First-principles data

| compound | symmetry | case | functional | average volume per atom [Å3/atom] | expt. |
|---|---|---|---|---|---|
| orthorhombic PbLu2Se4 | Cmcm | - | HSE06+D3 | 26 | - |
| Li3Au3Sn2 | P-4m2 | - | DFT (PBEsol) | 17 | - |
| wurtzite GaN | P63mc | -0.75% biaxial strain in the (0001) plane | GFN1-xTB (tight binding) | 13 | unstrained GaN (P63mc): volume 11.52 Å³/atom (diffraction) |
| orthorhombic Ba4AgPbP | I2_12_12_1 | - | DFT (r2SCAN) | 39 | - |